With DFT-HSE06, we obtain for K2V3O8 in P2_12_12, #18 (remark: the magnetic order is undecided) a largest site-resolved magnetic moment of 0.67 Bohr magnetons, a spontaneous magnetization of 0.05 T and a min(E_non-FM) − E_FM of 0.0 meV per magnetic atom. When K2V3O8 (P4bm) is measured, the ordered moment is 0.72 μB (single crystal, for V, 1.6 K, single-crystal neutron diffraction). Calculations on the 193Ir Mössbauer effect in Dy3Ir3Ga8 in Immm, #71 with DFT-r2SCAN yield an average isomer shift relative to Ir metal of -0.22 mm/s. With DFT-r2SCAN, we obtain for Zr2Mn2In in Cmmm, #65 a bare Drude plasma energy of 3.65 eV, a minimum principal-axis bare plasma energy ħω_p,min of 2.43 eV, a lowest bulk plasmon energy of 14.23 eV, a plasmonic FOM (−Re ε/Im ε) at 633 nm of 0.03, a solar absorptance at zero transmittance of 43 % and a luminous transmittance of a 10 nm thick film of 22 %. Calculations on La2Pt3CuGe4 in P-4m2, #115 with DFT-r2SCAN yield a number of 5d electrons per lanthanum atom in filled states of 2.2, an occupied La 5d band centre relative to E_F of -2.73 eV, a number of 4f electrons per lanthanum atom in filled states of 0.2, an occupied La 4f band centre relative to E_F of -2.02 eV, a number of 5d electrons per platinum atom in filled states of 8.9 and an occupied Pt 5d band centre relative to E_F of -3.94 eV.